DFT results

r2SCAN gives YCuAl4Ge2 [R-3m] a volume of 18.8 Å³ per atom.
r2SCAN predicts that an Ir2O6Sr(10-13) slab [P-31m, no. 162] has a surface energy of 0.97 J/m².
HSE06 gives NaCl-type thulium phosphide a undoped Seebeck coefficient (300 K) of -6 μV/K, a undoped Seebeck coefficient (600 K) of -11 μV/K and a undoped Seebeck coefficient (900 K) of -15 μV/K.
HISS gives potassium lanthanum sulfide (KLaS2) [R-3m, no. 166] a theoretical widest gap near the Fermi level of 3.894 eV and a theoretical gap between filled and empty levels of 3.894 eV. As measured, KLaS2 (R-3m) has an optical gap of 3.82 eV (at room temperature, from the photoluminescence excitation spectrum, on a lightly Eu-doped single crystal).
PBE0 predicts that the La_{Al}–Si_{Al} center in sapphire (alumina) has a transition level above valence band (+3/+2) of 0.46 eV, a transition level above valence band (+2/+1) of 0.85 eV and a transition level above valence band (+1/-1) of 7.29 eV.
r2SCAN gives Ba2O6TeZn [R-3m, no. 166] an energy of formation of -2.21 eV per atom.
HSE06 with spin–orbit coupling predicts that electron transport in Cu2HfS2Se [C2/m, no. 12] has a Seebeck coefficient at 900 K (doping 1e+18 per cm³) of -638 μV/K, a Seebeck coefficient at 900 K (doping 1e+19 per cm³) of -440 μV/K, a Seebeck coefficient at 900 K (doping 1e+20 per cm³) of -247 μV/K and a Seebeck coefficient at 900 K (doping 1e+21 per cm³) of -72 μV/K.
r2SCANh predicts that AgAl2BeLiS5 [P2_1, no. 4] has a theoretical band gap of 4.15 eV.
r2SCAN with HSE06 band edges predicts that a Mg_{La} center in delafossite CuLaO2 [R-3m, no. 166] (remark: further charges may be stable) has a unpaired electrons (charge 0) of 1 and a unpaired electrons (charge -1) of 0.00.
r2SCAN+U predicts that F6Mn2Sn [C2/m, no. 12] has a distance to the next valence band of its spin of 0.05 eV.
HSE06 gives rhombohedral K2O3Sn2 a theoretical band gap of 1.73 eV.
r2SCAN, with a whole hole predicts that AsCdGaS [R3m, no. 160] (element: S, hole: whole) has a first inflection of the S K edge with a whole hole of 2471.7 eV, a first peak of the S K edge with a whole hole of 2472.6 eV, a cross-section at the first peak of the S K edge with a whole hole of 0.166 Mb and a tallest peak of the S K edge with a whole hole of 2472.6 eV.
r2SCAN gives As6Pd4Sr [C2/c, no. 15] a field gradient Vzz (Sr) of -3.56 ×10²¹ V/m², a field gradient's asymmetry (Sr) of 0.58, a quadrupole coupling size (Sr) of 26.3 MHz and a highest NQR line (Sr) of 4.26 MHz.
r2SCAN+rVV10 predicts that a trigonal HfS2(0001)/orthorhombic CaSc2O4(100) stack has a work of separation of 0.35 J/m², a shortest distance across of 2.81 Å and an interface dipole of 0.42 eV.
r2SCAN with HSE06 band edges gives an Al_{Zn} center in ordered Hg0.5Zn0.5S [P-4m2, no. 115] (in the growth limit that most favours this defect) a formation energy with Fermi level at valence band top (charge +1) of -1.07 eV and a formation energy with Fermi level at valence band top (charge 0) of 0.46 eV.
r2SCAN gives CaCoCrSe6W [P1, no. 1] a density of 6.04 g/cm³, an energy above competing phases of 98 meV/atom, a cohesive energy of 4.19 eV/atom and a states at Fermi level of 0.14 per eV per atom.
r2SCAN with HSE06 band edges gives a V_{Ga} center in ordered Ga0.75Al0.25P [P-43m, no. 215] (in the growth limit that most favours this defect) a formation energy with Fermi level at valence band top (charge -3) of 6.94 eV.
r2SCAN gives B4Mn4Y [P2/c, no. 13] an energy of formation of -0.37 eV per atom.
HSE06 gives C9H6Br3N [P-1, no. 2] a theoretical least direct gap of 3.91 eV and a theoretical band gap with spin-orbit coupling of 3.81 eV.
MACE-MPA-0 (machine-learned potential) predicts that NbNi5 [Cmmm, no. 65] has a lowest optical phonon at the zone centre (negative if imaginary) of 153.5 cm⁻¹.
r2SCAN+U predicts that double perovskite Ca2CoO6Te has a theoretical least direct gap of 2.78 eV.
PBEsol, from the Fermi surface predicts that Dy3MgS7Th [Cm, no. 8] has a mean plasma frequency of 1.71 eV.
r2SCAN+rVV10 gives HfSe6Ta2 [C2/m, no. 12] a mean Bader charge (Hf) of 2.00 e, a mean Bader charge (Ta) of 1.74 e and a mean Bader charge (Se) of -0.91 e.
SevenNet-l3i5 (machine-learned potential) predicts that InV3 [Cmmm, no. 65] has a lowest optical phonon at the zone centre (negative if imaginary) of 51.49 cm⁻¹.
r2SCAN+U predicts that CaFeO14P4V [P1, no. 1] has a field gradient Vzz (V) of -6.45 ×10²¹ V/m², a field gradient's asymmetry (V) of 0.33, a quadrupole coupling size (V) of 8.11 MHz and a highest NQR line (V) of 1.72 MHz.
r2SCAN predicts that AlHfPt [P-62m, no. 189] has a shear modulus of 50 GPa and a Young's modulus of 137 GPa.
r2SCAN predicts that Au4CuPd [C2/m, no. 12] has a colour CIELAB (L*) of 83, a colour CIELAB (a*) of 1, a colour CIELAB (b*) of 9 and a colour CIELAB (C*) of 9.
r2SCAN+U predicts that Ba4HfMn3O12 [R-3m, no. 166] has a net moment of 0.00 μB per atom.
r2SCAN+rVV10 predicts that F-43m AlP(100) on I41/a SrWO4(001) has a work of separation of 1.55 J/m², a shortest distance across of 1.84 Å and an interface dipole of 1.49 eV.
r2SCAN gives BBaRh4 [P6/mmm, no. 191] a states at the Fermi level per eV per atom of its element (Ba 5d) of 0.22, a states at the Fermi level per eV per atom of its element (Rh 4d) of 1.07 and a states at the Fermi level per eV per atom of its element (B 2p) of 0.19.
r2SCAN+rVV10 gives amorphous Si68B32 oxynitride with 50% N (remark: a learned potential made the glass) a harmonic heat capacity (500 K) of 1.03 J/(g K) and a harmonic heat capacity (600 K) of 1.11 J/(g K).
r2SCAN+rVV10 gives CuSeTl [P4/nmm, no. 129] a bulk over shear modulus of 4.79, a longitudinal sound speed of 2.29 km/s, a transverse sound speed of 0.93 km/s, a mean sound speed of 1.05 km/s, a Debye temperature of 111 K and a minimum lattice thermal conductivity of 0.29 W/(m K).